Calculated properties

Q: What does DFT (r2SCAN) give for ZrNiPt₂ in I4/mmm?
A: The Zr 4d orbital occupancy per atom is 3.0, the occupied Zr 4d band centre relative to EF is -3.18 eV, the Ni 3d orbital occupancy per atom is 8.9, the occupied Ni 3d band centre relative to EF is -1.32 eV, the Pt 5d orbital occupancy per atom is 8.9 and the occupied Pt 5d band centre relative to EF is -3.65 eV.

Q: What does r2SCAN+U give for CaVF₄ in I4₁md?
A: The magnetic moment on the vanadium atom is 2.28 μ_B.

Task: estimate the DFT (r2SCAN) result for ordered ZnGe₀.₅Si₀.₅N₂ in I4̄.
Answer: distance to the convex hull 9 meV atom⁻¹, cohesive energy (E_coh) 4.47 eV atom⁻¹ and density ρ 5.55 g cm⁻³

Task: estimate the r2SCAN+SOC result for holes in the valence band of PdSeO₄ (palladium(II) selenate) in C2/c (remark: The undoped crystal's own electrons and holes change the coefficient by 10 μV/K or more up to 10¹⁸ per cm³ at 900 K, and the second set's often at heavier doping and lower temperature too. Those values hang on the gap, and on giving electrons and holes the same relaxation time. r2SCAN usually makes a gap too narrow. HSE06 gives these bands a gap of 3.26 eV; The holes are so heavy that they may hop rather than move in bands, which the calculation assumes).
Answer: S (900 K, doping 1e+18 cm⁻³) 811 uV/K, S (900 K, doping 1e+19 cm⁻³) 640 uV/K, S (900 K, doping 1e+20 cm⁻³) 442 uV/K and S (900 K, doping 1e+21 cm⁻³) 242 uV/K

Q: What does r2SCAN+rVV10 give for Rb₂KTlBr₆ in P2₁/c?
A: The formation energy is -1.45 eV atom⁻¹.

Task: estimate the r2SCAN+rVV10 result for In₂O₃-Ga₂O₃-SnO₂ glass (molar ratio 51.8:30:18.2) (remark: a learned potential made the glass; this method failed its lab check; its conductivities tend to be low).
Answer: κAF at 600 K 0.903 W/mK

Q: What does DFT (r2SCAN) give for Ag₃Cu₃P₂S₈ in P1?
A: The computed band gap Eg is 1.46 eV.
In the lab, Ag1.5Cu1.5PS4 (alloy, Pmn21) shows a band gap of 2.37 eV (diffuse reflectance).

Task: estimate the BEEF-vdW result for RhNiAl₂ in Fm3̄m.
Answer: D(E) averaged from about 0.2 eV below to about 0.2 eV above EF 0.622 states/eV per atom and ⟨vF⟩ 4.906 10⁵ m/s

Q: What does DFT (r2SCAN) give for Rb₂AgSc₃F₁₂ in R3̄m?
A: The valence-band separation Ev1 − Ev2 is 0.00 eV.

Task: estimate the DFT (r2SCAN) result for YbMn₄Al₈ in I4/mmm.
Answer: net magnetization 0.00 μB per atom

Task: estimate the DFT (r2SCAN) result for Na₂CdGe₂S₆ in Cc (remark: signs depend on the cell's orientation).
Answer: electro-optical coefficient r62 1.60 pm/V, electro-optical coefficient r51 -1.14 pm/V, electro-optical coefficient r21 1.09 pm/V, electro-optical coefficient r53 -0.90 pm/V, electro-optical coefficient r33 0.89 pm/V and electro-optical coefficient r11 0.88 pm/V

Q: What does dielectric-dependent PBE0 give for the Ca₂Y₂O₅/4H-SiC interface (remark: a learned potential made the glass)?
A: The computed Eg,ins is 5.329 eV.

Q: What does PBE0 give for zircon-type thulium orthophosphate (remark: 4f levels left out)?
A: The computed band gap Eg is 8.88 eV.

Task: estimate the DFT-PBEsol result for PbSnSeS in Pmm2 (+3% biaxial strain in the (100) plane).
Answer: lowest zone-center optical phonon frequency (negative if imaginary) -107.8 cm⁻¹

Task: estimate the r2SCAN+rVV10 result for ZnCl₂ (zinc dichloride) in P4₂/nmc (at 300 K).
Answer: lattice thermal conductivity 2.8 W/mK, lattice contribution to thermal conductivity in the isotopically pure limit 2.9 W/mK, κ_lat (grain size 100 nm) 2.4 W/mK, thermal diffusivity due to phonons 1.7 mm²/s, CV 1.63 MJ/(m³ K) and heat-capacity-weighted mean anharmonic linewidth relative to frequency (%) 2.5

Task: estimate the DFT (r2SCAN) result for Dy₂Cu₂In in P4/mbm.
Answer: shear modulus 33.6 GPa, Young's modulus of elasticity 88.4 GPa, Poisson's ratio 0.31, density ρ 9.08 g cm⁻³, bulk modulus 79.7 GPa and universal anisotropic index 0.33

Task: estimate the hybrid DFT (HSE06) result for LiLa₄CuO₈ in Cmmm.
Answer: computed band gap Eg 2.68 eV

Task: estimate the DFT (r2SCAN) result for Sm₂ZrS₅ in Pnma (at 600 K).
Answer: lattice thermal conductivity 1.6 W/mK, lattice contribution to thermal conductivity in the isotopically pure limit 1.6 W/mK, κ_lat (grain size 100 nm) 1.3 W/mK, thermal diffusivity due to phonons 0.83 mm²/s, CV 1.92 MJ/(m³ K) and heat-capacity-weighted mean anharmonic linewidth relative to frequency (%) 3.7

Task: estimate the r2SCAN+rVV10 result for SrRhSb in P2₁/c.
Answer: elastic stiffness C44 30.2 GPa, elastic stiffness C55 20.1 GPa, elastic stiffness C66 26.3 GPa, elastic stiffness C15 -2.1 GPa, elastic stiffness C25 -1.6 GPa and elastic stiffness C35 -6.7 GPa

Q: What does DFT (r2SCAN) give for Tm4Ir7Ge6 in Im-3m?
A: The perceptual lightness L* is 75, the CIELAB red-green coordinate a* is -2, the colour coordinate b* is -3 and the CIELAB chroma C* is 3.

Task: estimate the r2SCAN+U+rVV10 result for Rb₂AgMnBr₅ in Cmc2₁.
Answer: Néel temperature 5.3 K, mean-field critical temperature 35 K, Curie–Weiss temperature -35 K, bandwidth of the spin-wave dispersion 3.7 meV and speed of the fastest magnons 2.4 km/s

Task: estimate the r2SCAN+D3(BJ) result for Hf₄RuRh₃ in Amm2.
Answer: volume per atom 17.2 Å³/atom

Task: estimate the HSE06+SOC result for ZnP in Pbca.
Answer: ratio of electrical conductivity to relaxation time at 900 K without doping 0.0021 ×10¹⁸ per Ω m s

Task: estimate the r2SCAN+SOC result for electrons in Zr2TiNi4Sb4 in I-42m (remark: The undoped crystal's own electrons and holes change the coefficient by 10 μV/K or more up to 10¹⁸ per cm³ at 600 K and up to 10¹⁹ at 900 K, and the second set's often at heavier doping and lower temperature too. Those values hang on the gap, and on giving electrons and holes the same relaxation time. HSE06 gives these bands a gap of 0.69 eV).
Answer: S (600 K, doping 1e+18 cm⁻³) -475 uV/K, S (600 K, doping 1e+19 cm⁻³) -479 uV/K, S (600 K, doping 1e+20 cm⁻³) -288 uV/K and S (600 K, doping 1e+21 cm⁻³) -126 uV/K